Computed values

r2SCAN+rVV10 run on PtO4 in C2/m finished: vibrational contribution to the entropy at 50 K = 19.5 J/(mol K), vibrational contribution to the entropy at 100 K = 49.0 J/(mol K), vibrational contribution to the entropy at 200 K = 93.5 J/(mol K), vibrational contribution to the entropy at 298 K = 127.5 J/(mol K), vibrational contribution to the entropy at 600 K = 199.5 J/(mol K), vibrational contribution to the entropy at 1000 K = 259.0 J/(mol K)
r²SCAN run on TiBe12 in I4/mmm finished: vibrational contribution to the entropy at 50 K = 1 J/(mol K), vibrational contribution to the entropy at 100 K = 10 J/(mol K), vibrational contribution to the entropy at 200 K = 62 J/(mol K), vibrational contribution to the entropy at 298 K = 130 J/(mol K), vibrational contribution to the entropy at 600 K = 306 J/(mol K), vibrational contribution to the entropy at 1000 K = 459 J/(mol K)
r²SCAN run on Y2CaO4 in Cmcm finished: vibrational contribution to the entropy at 50 K = 9.1 J/(mol K), vibrational contribution to the entropy at 100 K = 35.0 J/(mol K), vibrational contribution to the entropy at 200 K = 97.3 J/(mol K), vibrational contribution to the entropy at 298 K = 149.8 J/(mol K), vibrational contribution to the entropy at 600 K = 259.7 J/(mol K), vibrational contribution to the entropy at 1000 K = 346.5 J/(mol K)
r²SCAN run on K3TmP2O8 in P21/m finished: vibrational contribution to the entropy at 50 K = 22 J/(mol K), vibrational contribution to the entropy at 100 K = 87 J/(mol K), vibrational contribution to the entropy at 200 K = 206 J/(mol K), vibrational contribution to the entropy at 298 K = 297 J/(mol K), vibrational contribution to the entropy at 600 K = 496 J/(mol K), vibrational contribution to the entropy at 1000 K = 661 J/(mol K)
r²SCAN run on GaAuMg in P-62m finished: vibrational contribution to the entropy at 50 K = 17.7 J/(mol K), vibrational contribution to the entropy at 100 K = 46.2 J/(mol K), vibrational contribution to the entropy at 200 K = 89.1 J/(mol K), vibrational contribution to the entropy at 298 K = 117.0 J/(mol K), vibrational contribution to the entropy at 600 K = 168.0 J/(mol K), vibrational contribution to the entropy at 1000 K = 206.1 J/(mol K)
r2SCAN+rVV10 run on Cs2GeCl6 in Fm-3m finished: vibrational contribution to the entropy at 50 K = 59.4 J/(mol K), vibrational contribution to the entropy at 100 K = 141.3 J/(mol K), vibrational contribution to the entropy at 200 K = 264.6 J/(mol K), vibrational contribution to the entropy at 298 K = 346.5 J/(mol K), vibrational contribution to the entropy at 600 K = 498.6 J/(mol K), vibrational contribution to the entropy at 1000 K = 612.9 J/(mol K)
r²SCAN run on AuBaSF in Cmme finished: vibrational contribution to the entropy at 50 K = 26.8 J/(mol K), vibrational contribution to the entropy at 100 K = 62.8 J/(mol K), vibrational contribution to the entropy at 200 K = 116.8 J/(mol K), vibrational contribution to the entropy at 298 K = 153.2 J/(mol K), vibrational contribution to the entropy at 600 K = 220.8 J/(mol K), vibrational contribution to the entropy at 1000 K = 271.2 J/(mol K)
r2SCAN+rVV10 run on BaCa5Te6 in C2/m finished: vibrational contribution to the entropy at 50 K = 77 J/(mol K), vibrational contribution to the entropy at 100 K = 208 J/(mol K), vibrational contribution to the entropy at 200 K = 389 J/(mol K), vibrational contribution to the entropy at 298 K = 503 J/(mol K), vibrational contribution to the entropy at 600 K = 709 J/(mol K), vibrational contribution to the entropy at 1000 K = 862 J/(mol K)
r²SCAN run on L10 FeNi in P4/mmm finished: vibrational contribution to the entropy at 50 K = 2.8 J/(mol K), vibrational contribution to the entropy at 100 K = 13.8 J/(mol K), vibrational contribution to the entropy at 200 K = 37.4 J/(mol K), vibrational contribution to the entropy at 298 K = 54.8 J/(mol K), vibrational contribution to the entropy at 600 K = 88.2 J/(mol K), vibrational contribution to the entropy at 1000 K = 113.2 J/(mol K)
r²SCAN run on Zr2CS MAX phase finished: vibrational contribution to the entropy at 50 K = 2.8 J/(mol K), vibrational contribution to the entropy at 100 K = 17.2 J/(mol K), vibrational contribution to the entropy at 200 K = 53.6 J/(mol K), vibrational contribution to the entropy at 298 K = 83.6 J/(mol K), vibrational contribution to the entropy at 600 K = 146.4 J/(mol K), vibrational contribution to the entropy at 1000 K = 195.6 J/(mol K)
r²SCAN run on WZ GaAs finished: vibrational contribution to the entropy at 50 K = 6.8 J/(mol K), vibrational contribution to the entropy at 100 K = 21.2 J/(mol K), vibrational contribution to the entropy at 200 K = 46.6 J/(mol K), vibrational contribution to the entropy at 298 K = 64.4 J/(mol K), vibrational contribution to the entropy at 600 K = 98.0 J/(mol K), vibrational contribution to the entropy at 1000 K = 123.2 J/(mol K); vs lab value: GaAs (zincblende, F-43m): standard entropy = 63 J/(mol K) (298 K)
r²SCAN run on ZnHgS2 in Pna21 finished: vibrational contribution to the entropy at 50 K = 28.4 J/(mol K), vibrational contribution to the entropy at 100 K = 60.4 J/(mol K), vibrational contribution to the entropy at 200 K = 110.8 J/(mol K), vibrational contribution to the entropy at 298 K = 146.0 J/(mol K), vibrational contribution to the entropy at 600 K = 212.8 J/(mol K), vibrational contribution to the entropy at 1000 K = 263.2 J/(mol K)
r2SCAN+rVV10 run on GeAsP in P21 finished: vibrational contribution to the entropy at 50 K = 9.9 J/(mol K), vibrational contribution to the entropy at 100 K = 28.8 J/(mol K), vibrational contribution to the entropy at 200 K = 63.3 J/(mol K), vibrational contribution to the entropy at 298 K = 88.8 J/(mol K), vibrational contribution to the entropy at 600 K = 138.3 J/(mol K), vibrational contribution to the entropy at 1000 K = 175.8 J/(mol K)
r2SCAN+rVV10 run on CdNa4P2 in R-3m finished: vibrational contribution to the entropy at 50 K = 30.8 J/(mol K), vibrational contribution to the entropy at 100 K = 90.3 J/(mol K), vibrational contribution to the entropy at 200 K = 184.8 J/(mol K), vibrational contribution to the entropy at 298 K = 248.5 J/(mol K), vibrational contribution to the entropy at 600 K = 366.8 J/(mol K), vibrational contribution to the entropy at 1000 K = 455.0 J/(mol K)
r²SCAN run on AgY3Ca3S8 in R-3m finished: vibrational contribution to the entropy at 50 K = 72 J/(mol K), vibrational contribution to the entropy at 100 K = 180 J/(mol K), vibrational contribution to the entropy at 200 K = 372 J/(mol K), vibrational contribution to the entropy at 298 K = 506 J/(mol K), vibrational contribution to the entropy at 600 K = 758 J/(mol K), vibrational contribution to the entropy at 1000 K = 946 J/(mol K)
r²SCAN run on YF3 in P63/m finished: vibrational contribution to the entropy at 50 K = 4.0 J/(mol K), vibrational contribution to the entropy at 100 K = 18.0 J/(mol K), vibrational contribution to the entropy at 200 K = 55.2 J/(mol K), vibrational contribution to the entropy at 298 K = 86.4 J/(mol K), vibrational contribution to the entropy at 600 K = 150.0 J/(mol K), vibrational contribution to the entropy at 1000 K = 199.6 J/(mol K); vs lab value: YF3 (Pnma): standard entropy = 88.72 J/(mol K) (298.15 K, calorimetric value)